{"compound": "antifluorite Li2O", "method": "HSEsol", "bulk modulus B0 [GPa]": 91, "experimental value": "bulk modulus 75 GPa (antifluorite (alpha), powder XRD under pressure)"}
{"compound": "C12H15ClN2OS", "space_group": "P-1", "method": "r2SCAN+rVV10", "bulk modulus B0 [GPa]": 12}
{"compound": "SrPaCl6", "space_group": "R-3", "method": "r2SCAN+rVV10", "bulk modulus B0 [GPa]": 18}
{"compound": "Ruddlesden-Popper Sr3Fe2O7", "method": "r2SCAN+U", "bulk modulus B0 [GPa]": 139}
{"compound": "Co3PtPdNi7", "space_group": "Pmmm", "method": "SevenNet-l3i5 (machine-learned potential)", "bulk modulus B0 [GPa]": 215}
{"compound": "RbRhS2", "space_group": "R-3m", "method": "DFT-PBEsol", "bulk modulus B0 [GPa]": 72}
{"compound": "Mn2Fe7Co", "space_group": "P1", "method": "MEAM (force field)", "bulk modulus B0 [GPa]": 170}
{"compound": "Au4SiP8", "space_group": "I41/a", "method": "DFT (r2SCAN)", "bulk modulus B0 [GPa]": 78}
{"compound": "As2Te2Se", "space_group": "R-3m", "method": "DFT (r2SCAN)", "bulk modulus B0 [GPa]": 25}
{"compound": "Ag2Zn3In3", "space_group": "R32", "system": "constrained to the Ag2Zn3Al3 lattice", "method": "DFT (r2SCAN)", "bulk modulus B0 [GPa]": 175}
{"compound": "1T-PtS2", "method": "r2SCAN+D3(BJ)", "bulk modulus B0 [GPa]": 51}
{"compound": "Hf2Cr3Co", "space_group": "C2/m", "method": "DFT (r2SCAN)", "bulk modulus B0 [GPa]": 117}
{"compound": "HfCuGa2", "space_group": "P4/mmm", "method": "hybrid DFT (HSE06)", "bulk modulus B0 [GPa]": 120}
{"compound": "Ir3Si2", "space_group": "P-3m1", "method": "DFT (r2SCAN)", "bulk modulus B0 [GPa]": 264}
{"compound": "Y7CoI12", "space_group": "R-3", "method": "r2SCAN+rVV10", "bulk modulus B0 [GPa]": 22}
{"compound": "Ca10Sb4O3", "space_group": "I4/mmm", "method": "r2SCAN+rVV10", "bulk modulus B0 [GPa]": 57}